{"compound": "geikielite (MgTiO3)", "system": "at 5 GPa", "method": "PBEsol", "c33 [GPa]": 289.4, "c44 [GPa]": 89.70, "Poisson's ratio (Hill)": 0.293, "longitudinal acoustic velocity (polycrystalline average) [km s⁻¹]": 8.953, "transverse sound velocity v_t of the polycrystalline aggregate [km s⁻¹]": 4.848, "Debye temperature from elastic constants [K]": 749.5, "observed": "MgTiO3 (R-3) at ambient pressure: Debye temperature = 687 K (from elastic constants, from the density and sound velocities measured by Liebermann); MgTiO3 (ilmenite structure, R-3) at ambient pressure: longitudinal speed of sound = 8.38 km/s (polycrystal), transverse speed of sound = 4.49 km/s (polycrystal)"}
{"compound": "wurtzite CdS", "method": "PBEsol", "c33 [GPa]": 95.74, "c44 [GPa]": 15.00, "Poisson's ratio (Hill)": 0.372, "longitudinal acoustic velocity (polycrystalline average) [km s⁻¹]": 4.187, "transverse sound velocity v_t of the polycrystalline aggregate [km s⁻¹]": 1.893, "Debye temperature from elastic constants [K]": 217.8, "observed": "C33 = 93.61 GPa (hexagonal, single crystal, 298 K), C44 = 14.87 GPa (hexagonal, single crystal, 298 K), Poisson's ratio = 0.38 (hexagonal, 293 K, polycrystal average from single-crystal data), longitudinal speed of sound = 4.5 km/s (300 K), transverse speed of sound = 1800 m/s (hexagonal, point group 6mm, single crystal, shear mode), Debye temperature = 215 K (wurtzite, calorimetric, low-temperature limit)"}
{"compound": "Sc2GaN3", "space_group": "I4/mmm, no. 139", "method": "PBEsol", "c33 [GPa]": 369.9, "c44 [GPa]": 155.7, "Poisson's ratio (Hill)": 0.220, "longitudinal acoustic velocity (polycrystalline average) [km s⁻¹]": 8.801, "transverse sound velocity v_t of the polycrystalline aggregate [km s⁻¹]": 5.275, "Debye temperature from elastic constants [K]": 789.4}